formula	symmetry	system	experiment	theory	result
ordered Rb2S0.5Se0.5	#123	+1% (001) biaxial strain	-	r2SCAN	calculated lowest direct bandgap 2.252 eV
Ba2YO3F	#129	(100) slab, 6.5 Å slab	-	HSE12s	calculated lowest direct bandgap 3.485 eV
MgZn5O6	#164	pressurized to 6 GPa	-	HSE06	calculated lowest direct bandgap 3.307 eV
BaAu2SiSe2Te2	C2	-	-	HSE06	calculated lowest direct bandgap 1.595 eV
Ba2BiTaO6	Pmm2	-	Ba2BiTaO6 (R-3): band gap = 3.2 eV (film, 40 nm, optical absorption)	LDA	calculated lowest direct bandgap 2.141 eV
MgZn2O3	P-3m1	+0.8% biaxial strain in the (0001) plane	MgZn2O3 (alloy, P63mc): band gap = 3.99 eV (film, optical transmission)	PBEsol+U	calculated lowest direct bandgap 2.278 eV
Y6WO12	R-3	+1.5% biaxial strain in the (11-20) plane	-	optB88-vdW	calculated lowest direct bandgap 3.227 eV
kesterite Cu2ZnGeS4	I-4	+3% biaxial strain in the (100) plane, other dimensions held	unstrained Cu2ZnGeS4 (I-4): band gap = 2.11 eV (10 K, optical transmission)	HSE06	calculated lowest direct bandgap 1.795 eV; ΔE vs. the undeformed cell 16.80 meV atom⁻¹; average in-plane stress (tensile positive) 4.398 GPa
chromium disilicide (CrSi2)	#70	-	CrSi2 (P6222): smallest direct gap = 0.67 eV (optical absorption)	GAM	calculated lowest direct bandgap 0.580 eV
C5H8F4N2O	#15	-	-	rVV10	calculated lowest direct bandgap 3.649 eV
SrZn2PbTeSe3	Pm	-	-	evGW0@r2SCAN	calculated lowest direct bandgap 2.485 eV
Ba3GeO	Pnma	+2.4% shear strain between [001] and [100]	Ba3GeO (Pnma): optical gap = 0.58 eV (at an unstated temperature, by diffuse reflectance, on a polycrystal)	GW (G0W0@r2SCAN)	calculated lowest direct bandgap 0.652 eV
BaLaS2F	P4/nmm	(100) surface, 6.3 Å film	-	PBEsol	calculated lowest direct bandgap 0.403 eV
YRhTe	#216	-	-	HSE06	calculated lowest direct bandgap 0.862 eV
ordered In0.25Ga0.75P0.75As0.25	#156	-	-	HSE06	calculated lowest direct bandgap 1.509 eV
CdZn2SeTe2	#3	uniaxial [010] strain of +1.2%	-	LAK	calculated lowest direct bandgap 1.166 eV
NaRhSe2	#160	-	-	r2SCAN	calculated lowest direct bandgap 0.958 eV
Zn3S2Te	#156	-0.5% (0001) biaxial strain	-	HSE06	calculated lowest direct bandgap 1.243 eV
InGa2P3	#119	+2.4% (001) biaxial strain	-	HSE06	calculated lowest direct bandgap 1.792 eV; ΔE vs. the undeformed cell 9.575 meV atom⁻¹; average in-plane stress (tensile positive) 2.930 GPa
strontium gallate (SrGa2O4)	#62	at the lattice parameters of CaGa2O4	-	HSE06	calculated lowest direct bandgap 5.248 eV
ordered Zr0.5Ti0.5O2	#119	-	Zr0.5Ti0.5O2 (alloy, Pbcn): band gap = 3.65 eV (diffuse reflectance at room temperature)	HSE06	calculated lowest direct bandgap 4.045 eV
CuPt-ordered Ga2PAs	R3m	-0.5% biaxial strain in the (0001) plane	GaP0.5As0.5 (alloy, F-43m): smallest direct gap = 2.04 eV (polycrystal, 1e+17 carriers per cm³, 300 K, electroreflectance)	LDA	calculated lowest direct bandgap 0.874 eV
MgZn3Se3Te	Pmm2	-	-	PBEsol	calculated lowest direct bandgap 1.170 eV
RbLiCdS2	#156	at the lattice parameters of CsLiCdS2	-	LDA	calculated lowest direct bandgap 1.339 eV
C6N6O3	#14	pressurized to 4 GPa	-	HSE06+D3(BJ)	calculated lowest direct bandgap 4.977 eV
ordered RbBaAs0.5Sb0.5	#99	-	-	r2SCAN	calculated lowest direct bandgap 1.148 eV
Sc2InN3	#71	pressurized to 5 GPa	-	B3PW91	calculated lowest direct bandgap 3.221 eV
C6H9BrN2Se2	C2/c	on the lattice of C6H9BrN2S2	-	optB88-vdW	calculated lowest direct bandgap 2.264 eV
NaTiPO5	C2/c	on the lattice of NaZrPO5	-	HSE06	calculated lowest direct bandgap 3.885 eV
Al5PBi2Sb2	#160	-0.8% (0001) biaxial strain	-	r2SCAN	calculated lowest direct bandgap 0.200 eV
hexagonal boron nitride	-	-	BN (hexagonal (h-BN), P63/mmc): smallest direct gap = 6.4 eV (film, 300 K, photocurrent spectroscopy)	mBEEF	calculated lowest direct bandgap 5.408 eV
BaSrMgB2S6	#8	-2% (100) biaxial strain	-	HSE06	calculated lowest direct bandgap 2.588 eV